{"compound": "stannite-type Cu2ZnSnSe4", "measured": "a = 5.696, c = 11.385 Å", "method": "r2SCAN+D4", "a-axis length [Å]": 5.666, "lattice parameter c [Å]": 11.372}
{"compound": "chalcopyrite CuGaS2", "system": "electrons as charge carriers", "method": "PBEsol on HSE06 bands", "total density-of-states effective mass at 300 K [m0]": 0.20, "effective DOS at 300 K [×10¹⁹ per cm³]": 0.22, "modelled thermopower at 300 K for a carrier density of 1 × 10¹⁸ cm⁻³ [μV K⁻¹]": -240, "modeled maximum power factor at 300 K [μW/(cm K²)]": 8.9, "electronic part of the relative permittivity (ε_el)": 6.80, "total dielectric constant (electronic + ionic)": 9.2}
{"compound": "tungsten bronze Ba3ZrNb4O15", "space_group": "#100", "method": "r2SCAN shifted to the HSE06 gap", "n_⊥c (λ = 589 nm)": 2.21, "refractive index along the c axis at 589 nm": 2.20}
{"compound": "C18H42N4O4", "space_group": "P-1", "method": "r2SCAN+rVV10 shifted to the HSE06 gap", "photon energy hν at the 1 per micron onset of direct absorption [eV]": 7.16, "calculated blueshift of the absorption onset from the bandgap [eV]": 0.02, "photon energy hν at the 10 per micron onset of direct absorption [eV]": 7.41, "direct contribution to the absorption coefficient at 589 nm [per μm]": 0.00, "ideal PCE at 0.5 μm absorber thickness (direct transitions only) [%]": 0.0}
{"compound": "TaN(110)/single-layer MoSi2N4", "method": "r2SCAN+rVV10 with HSE06 band edges", "remark": "this method failed a lab check: a barrier's change between two contacts, against spectra", "Schottky barrier to the conduction band [eV]": -0.0146, "Schottky barrier to the valence band [eV]": 2.39}
{"compound": "magnesium cobalt phosphide (MgCo2P2)", "space_group": "#139", "method": "r2SCAN+rVV10", "volume [Å3/atom]": 12.6}
{"compound": "IrSi3As2", "space_group": "#1", "system": "for T = 600 K", "method": "r²SCAN", "κ_L along a in a single 100 nm grain [W m-1 K-1]": 4.5, "b-axis lattice thermal conductivity of a single 100 nm grain [W m-1 K-1]": 5.3, "intragranular κ_lat along the c axis (grain size 100 nm) [W m-1 K-1]": 3.9}
{"compound": "intermetallic Ni3AlAg2Cu9", "space_group": "#8", "method": "GGA-PBEsol", "density of states within about 0.4 eV of the Fermi energy [states/eV per atom]": 0.525, "near-E_F spin polarization [%]": -1.91, "largest local spin magnetic moment μ_spin [μB]": 0.039, "NiAgCu3–NiAlCu3 mixing energy (R3m endmembers as reference) [meV atom⁻¹]": -30.81}
{"compound": "Ba3Cu4Si2", "space_group": "C2/m", "method": "r²SCAN", "C44 [GPa]": 20.2, "C55 [GPa]": 15.4, "C66 [GPa]": 12.6, "C15 [GPa]": -8.4, "C25 [GPa]": 0.7, "C35 [GPa]": 1.7}
{"compound": "La6AsTe3S2", "space_group": "#12", "method": "r2SCAN+rVV10", "reflectance at 450 nm [%]": 22, "reflectance at 550 nm [%]": 17, "reflectance at 633 nm [%]": 13, "reflectance at 650 nm [%]": 15}
{"compound": "intermetallic BaSr6Ir", "space_group": "#15", "method": "r²SCAN", "spin contribution to the total magnetic moment with SOC [μB per formula unit]": 0.63}
{"compound": "intermetallic MgTiNi4", "space_group": "#216", "method": "HSE", "formation energy [eV per atom]": -0.20}
{"compound": "CdInPS", "space_group": "#160", "system": "P on the S site, in the growth limit that most favours this defect", "method": "r2SCAN+rVV10 with HSE06 band edges", "E_form at the VBM (q = +1) [eV]": 1.50, "E_form at the VBM (q = 0) [eV]": 1.24, "E_form at the VBM (q = -1) [eV]": 1.36}
{"compound": "CuAl2Se3I", "space_group": "#8", "method": "GGA-PBEsol", "θ_D from elastic constants [K]": 247.1}
{"compound": "chromium tin vanadium oxide (CrSnVO6)", "space_group": "#102", "system": "for T = 600 K", "method": "r2SCAN+U", "κ_ph [W m-1 K-1]": 4.1, "κ_lat without phonon-isotope scattering [W m-1 K-1]": 4.1, "polycrystalline lattice thermal conductivity (100 nm grain size) [W m-1 K-1]": 3.4, "lattice contribution to the thermal diffusivity [mm²/s]": 1.1, "heat capacity at constant volume (C_v) [MJ/(m³ K)]": 3.61, "mode-heat-capacity-weighted average anharmonic linewidth as a percentage of frequency": 5.5}
{"compound": "Y4MnFe2GaO12", "space_group": "#14", "method": "r²SCAN", "maximal altermagnetic spin-splitting energy [eV]": 0.20, "average AM spin splitting [eV]": 0.036, "stabilization energy of the best altermagnetic state over the best non-altermagnetic state [meV per magnetic atom]": 3.5}